At the revPBE+D3 level, monoclinic Nd₂Ti₂O₇ in P2₁ shows an electronic part of the relative permittivity (εel) of 5.48.
At the r²SCAN level, rhombohedral Ba₂BiTaO₆ (pressure: 10 GPa) shows an average volume per atom of 14.8 A^3/atom.
According to r²SCAN, cubic cesium thallium oxide (Cs₉Tl₄O₃) in I23 has an electron occupation of the 2p subshell per oxygen atom of 5.4 and an occupied O 2p band center relative to the Fermi level of -1.27 eV.
At the r²SCAN level, rhombohedral Ca₂CuO₂I in R3̄m shows a calculated direct gap Eg^dir of 2.99 eV and a calculated SOC-corrected band gap of 2.57 eV.
According to HSE06 + SOC, conduction electrons in rhombohedral copper magnesium rhodium sulfide (Cu₂MgRh₄S₈) in R3̄m has a largest ratio of power factor to scattering time at 300 K of 9.3 ×10¹⁰ W/(m K² s), a largest ratio of power factor to scattering time at 600 K of 24 ×10¹⁰ W/(m K² s) and a largest ratio of power factor to scattering time at 900 K of 40 ×10¹⁰ W/(m K² s).
At the r²SCAN level, a (100)-oriented surface of orthorhombic ytterbium cobalt carbide (YbCoC₂) in Amm2 (terminated by a half layer of Yb, with CoC₂ beneath) shows an E_surf of 1.76 J/m².
At the r²SCAN level, Ca2Ag7 in Cmcm shows a Ca 3d contribution to N(EF) in states per eV per Ca atom of 0.40 and an Ag 4d contribution to N(EF) in states per eV per Ag atom of 0.034.
According to r²SCAN, triclinic palladium selenide (Pd₁₃Se₂) in P1̄ has a stiffness coefficient c11 of 213 GPa, a stiffness coefficient c12 of 136 GPa, a stiffness coefficient c13 of 134 GPa, a stiffness coefficient c22 of 185 GPa, a stiffness coefficient c23 of 129 GPa and a stiffness coefficient c33 of 132 GPa.
At the HSE06 + SOC level, valence-band holes in orthorhombic GeF₂ in P2₁2₁2₁ shows a 900 K Seebeck coefficient when doped to 1e+18 carriers per cubic centimeter of 736 μV/K, a 900 K Seebeck coefficient when doped to 1e+19 carriers per cubic centimeter of 538 μV/K, a 900 K Seebeck coefficient when doped to 1e+20 carriers per cubic centimeter of 342 μV/K and a 900 K Seebeck coefficient when doped to 1e+21 carriers per cubic centimeter of 161 μV/K.
According to r2SCAN+rVV10, hexagonal ordered W₀.₂₅Mo₀.₇₅TeS in P6̄m2 has a wavelength at the reflectance minimum of 420 nm and a minimum reflectance of the dip of 40 %.
According to PET-MAD (a learned potential that was trained on r2SCAN), at its own relaxed structure and not DFT's, rock-salt BaS in Fm3̄m has an average volume per atom of 33.1 A^3/atom. Experimentally, it has a volume of 32.58 Å³/atom (diffraction).
According to r²SCAN, tetragonal rubidium lithium cadmium fluoride (RbLi₂Cd₂F₇) in I4/mmm has a hole effective mass in the ab plane of 0.71 m₀.
At the HSE level, rhombohedral yttrium molybdenum oxide (Y₆MoO₁₂) in R3̄ shows a calculated bandgap of 3.65 eV.
At the r2SCAN with HSE06 band edges level, the point defect Cr_Sn in ilmenite-type CaSnO₃ (growth conditions giving the lowest defect formation energy) shows a formation energy at the VBM for charge state +2 of -2.22 eV and a formation energy at the VBM for charge state -1 of 3.80 eV.
According to PBEsol, at the ground state's structure, tetragonal LaOBr in I4/mmm has an estimated depth of the Ce³⁺ 5d level below the conduction band edge of 0.48 eV.
At the r2SCAN+rVV10 level, monoclinic gallium chromium sulfide (Ga₂CrS₄) in C2/m shows a ρ of 3.77 g/cm³, an E_compound − E_competing phases of 62 meV per atom and an energy of cohesion of 4.00 eV/atom. In experiments on Ga2CrS4 (spinel, Fd-3m), the density is 4.31 g/cm³ (X-ray density).
At the Boltzmann equation in PET-MAD, on a structure that the potential relaxed and DFT didn't level, monoclinic Cs₄CuCdSnAs in P2₁/m (temperature: 300) shows a mean relative phonon linewidth at 300 K (BTE, machine-learning potential) of 8.52 %.
According to r²SCAN, BaAlB4O8(OH)·H2O in C2/c has a ΔE(VB1–VB2) of 0.00 eV.
According to optB88-vdW, ZrMo₂ Laves phase has a magnetic moment per atom of 0.00 Bohr magnetons per atom.
At the r²SCAN level, hexagonal zinc scandium nitride (ZnSc₃N₂) in P6₃/mmc shows a Re εr at 633 nm wavelength of -2.0 and an imaginary part of the dielectric constant at a wavelength of 633 nm of 7.5.
According to r2SCAN+rVV10, Fm-3m Ag(111) on I4/m CsAgO(110), fit 2 (remark: this method failed a lab check: work of separation) has an interface separation energy of 0.557 J/m².
According to r2SCAN+rVV10 shifted to the HSE06 gap, Nd4S3Br6 in C2/c (remark: 4f levels left out) has a direct absorption edge (α = 1 μm⁻¹) of 3.75 eV, a calculated absorption onset relative to the band gap of 0.01 eV, a direct absorption edge (α = 10 μm⁻¹) of 4.10 eV, a 589 nm absorption coefficient due to k-conserving transitions of 0.00 per μm and a maximum theoretical PV efficiency for a 0.5-micrometer-thick absorber (direct absorption only) of 0.4 %.
According to r²SCAN, tetragonal Y₃CoNi₂ intermetallic in P4/mmm has a magnetic moment per atom of 0.00 Bohr magnetons per atom.
According to r2SCAN with hybrid band edges, an a-Zr₀.₈Al₀.₂O₁.₉ gate dielectric on GaN (remark: a learned potential made the glass) has a valence-edge offset (hole barrier) of 0.987 eV.